Calculated properties

crystal; symmetry; case; theory; remark; result; lab value
monoclinic Ba3CrHf2O9; C2/m; -; r2SCAN+U; -; "Néel point 15 K; mean-field estimate of the ordering temperature 27 K; asymptotic Curie temperature -25 K; spin wave (SW) bandwidth WSW 7.2 meV; fastest spin-wave speed 4.9 km/s; minimum spin-wave velocity 0.98 km/s"; -
rhombohedral PdGaO2; R-3m; -; SevenNet-0 (machine-learned potential); -; volume per atom 11.7 Å3/atom; -
zinc-blende InP; F-43m; -; HSE06 hybrid DFT; -; enthalpy of formation -0.34 eV/atom; formation enthalpy = -75 kJ/mol (298 K, thermochemical tables)
Cs2P3; Fmmm; electrons; r2SCAN+SOC; The undoped crystal's own electrons and holes change the coefficient by 10 μV/K or more up to 10¹⁸ per cm³ at 900 K, and the second set's often at heavier doping and lower temperature too. Those values hang on the gap, and on giving electrons and holes the same relaxation time. r2SCAN usually makes a gap too narrow. HSE06 gives these bands a gap of 1.37 eV; "thermoelectric power (TEP) at 300 K with doping of 1e+18 per cubic centimetre -485 uV/K; thermoelectric power (TEP) at 300 K with doping of 1e+19 per cubic centimetre -293 uV/K; thermoelectric power (TEP) at 300 K with doping of 1e+20 per cubic centimetre -141 uV/K; thermoelectric power (TEP) at 300 K with doping of 1e+21 per cubic centimetre -42 uV/K"; -
triclinic BaZr(IO3)6; P-1; -; r2SCAN meta-GGA; -; "electric field gradient Vzz at Ba 7.00 ×10²¹ V/m²; EFG asymmetry (Ba) 0.38; magnitude of the Ba quadrupole coupling constant 39.9 MHz; highest Ba NQR frequency 20.4 MHz; electric field gradient Vzz at Zr -2.15 ×10²¹ V/m²; EFG asymmetry (Zr) 0.91"; -
triclinic C14H16AuS6; P-1; -; r2SCAN+rVV10; -; "G 7.5 GPa; modulus of elasticity in tension 19.2 GPa; Poisson coefficient 0.28; density ρ 2.30 g/cm^3; inverse volume compressibility 13.1 GPa; universal anisotropic index 5.3"; -
monoclinic Cr2CoIrC; C2/m; -; DFT (PBEsol); -; volume per atom 10.4 Å3/atom; -
orthorhombic Cs2WO3(TeO3); Pnma; (011) facet; r2SCAN meta-GGA; -; surface energy per unit area 0.23 J/m²; -
CoSbF5; C2/c; -; r2SCAN+U; -; "magnitude of the Sb quadrupole coupling constant 412 MHz; highest Sb NQR frequency 120 MHz"; -
orthorhombic Sn2Ge4SiC; Fmm2; [001] axis strained uniaxially by +1.6%; HSE06 hybrid DFT; -; lowest q = 0 optical phonon frequency ν_opt (minus sign if imaginary) 84.09 cm^-1; -
cubic VIrGe; F-43m; temperature: 300 K; r2SCAN meta-GGA; -; "frequency ω at which the normalized cumulative κL of 100 nm grains reaches 50% 97 cm^-1; frequency ω at which the normalized cumulative κL of 100 nm grains reaches 90% 203 cm^-1"; -
V4Mo; -; (0001) slab, slab thickness ca. 9 Å, Miller indices {111} in the underlying cubic lattice, Nb substitution at the outermost V positions; r2SCAN meta-GGA; -; calculated energy gap 0.00 eV; -
Ti3NiZn2; P4/mmm; -; r2SCAN meta-GGA; -; "average Bader volume of Ti 11.4 Å3; average Bader volume of Ni 17.3 Å3; average Bader volume of Zn 18.6 Å3"; -
Li2CaMg2HfN4; P-3m1; (01-12) surface; r2SCAN+rVV10; -; E_vac − E_VBM 2.87 eV; -
orthorhombic Sc3P; Pnma; -; r2SCAN meta-GGA; -; incompressibility 78 GPa; -
Na2Lu2B2TeO10; P21/c; -; r2SCAN meta-GGA; -; E(VB) − E(VB−1) 0.00 eV; -
Hg4SSe2Te; C2/m; on the lattice of Sn4SSe2Te; DFT (PBEsol); -; lowest q = 0 optical phonon frequency ν_opt (minus sign if imaginary) -97.60 cm^-1; -
ZnSnP2O7; P-1; -; r2SCAN meta-GGA; -; "average on-site force constant of Zn 177 N/m; average on-site force constant of Sn 139 N/m; average on-site force constant of P 991 N/m; average on-site force constant of O 349 N/m"; -
monoclinic Ca2Ta2O7 (calcium pyrotantalate); C2/m; H in an interstitial position, defect formation energy minimized over growth conditions; r2SCAN with HSE06 band edges; -; formation energy ΔEf with the Fermi level at the center of the bandgap 0.87 eV; -
tetragonal YScFe4B4; P4/mmm; -; r2SCAN+SOC; -; "m_orb(Y) for M ∥ c 0.000 μ_B; m_orb(Fe) for M ∥ c 0.037 μ_B"; -
monoclinic UOBr2; Cm; -; r2SCAN+rVV10; -; "local magnetic moment on U 1.67 μ_B; local magnetic moment on O -0.04 μ_B"; -
rhombohedral SrLaAsSe; R3m; C atom occupying an As lattice site; r2SCAN+rVV10 with HSE06 band edges; -; "E_ZPL (hole capture, initial charge -1) 0.68 eV; dFC (hole capture, initial charge state -1) 0.39 eV; average phonon energy for hole capture in charge state -1 24 meV; lower limit of the Huang-Rhys parameter for hole capture at q = -1 16.3; crossing-point barrier for nonradiative multiphonon hole capture by the center in charge state -1 0.05 eV"; -
Sr2ZnF6; Cmce; holes; r2SCAN+SOC; The holes are so heavy that they may hop rather than move in bands, which the calculation assumes; "thermoelectric power (TEP) at 300 K with doping of 1e+18 per cubic centimetre 816 uV/K; thermoelectric power (TEP) at 300 K with doping of 1e+19 per cubic centimetre 618 uV/K; thermoelectric power (TEP) at 300 K with doping of 1e+20 per cubic centimetre 419 uV/K; thermoelectric power (TEP) at 300 K with doping of 1e+21 per cubic centimetre 219 uV/K"; -
Os on InAlAs2(110); -; -; r2SCAN with HSE06 band edges; "this method failed a lab check: a barrier's change between two contacts on one III–V crystal; this method failed a lab check: a barrier's change between two nitrides or other such compounds on Si or Ge"; "electron injection barrier 0.0835 eV; hole injection barrier 1.28 eV"; -
Rb2PbF4; Pbam; -; r2SCAN meta-GGA; -; "average Bader volume of Rb 25.6 Å3; average Bader volume of Pb 23.0 Å3; average Bader volume of F 17.7 Å3"; -
tetragonal Mg2ZnF6; P42/mnm; temperature: 300; Boltzmann equation in r2SCAN; -; "mean phonon thermal conductivity at 300 K calculated with the r2SCAN functional 9.5 W/mK; 300 K lattice thermal conductivity (LTC) in the lowest-κ direction from r2SCAN Boltzmann transport calculations 8.97 W/mK; lattice thermal conductivity anisotropy ratio κ_max/κ_min at 300 K (BTE, r2SCAN) 1.18; average relative linewidth ⟨Γ/ω⟩ at 300 K from the r2SCAN phonon Boltzmann equation 1.80 %; coherence fraction κC/(κP + κC) at 300 K from r2SCAN BTE calculations 7.00 %"; -
trigonal Zr3CN2; P-3m1; -; r2SCAN meta-GGA; -; "luminous transmittance of a 10 nm thick film 77 %; hyperbolic window width 0.00 eV; average imaginary part of the interband relative permittivity (800–2500 nm) 2.8"; -
orthorhombic YWO4; Cmmm; -; r2SCAN meta-GGA; -; lowest q = 0 optical phonon frequency ν_opt (minus sign if imaginary) 19.58 cm^-1; -
trigonal Eu2MgH6; P-3m1; -; HSEsol; -; total magnetic moment per atom 1.56 μ_B/atom; -
tetragonal YbCuSb2; P4/nmm; -; r2SCAN meta-GGA; -; volume per atom 22.8 Å3/atom; -
orthorhombic MgTe2O5; Pbcn; electrons in the conduction band; HSE06+SOC; -; "(S²σ/τ)_max at T = 300 K 7.3 ×10¹⁰ W/(m K² s); (S²σ/τ)_max at T = 600 K 16 ×10¹⁰ W/(m K² s)"; -
tetragonal AlGaSe5; I-4; -; TM; -; enthalpy of formation -0.49 eV/atom; -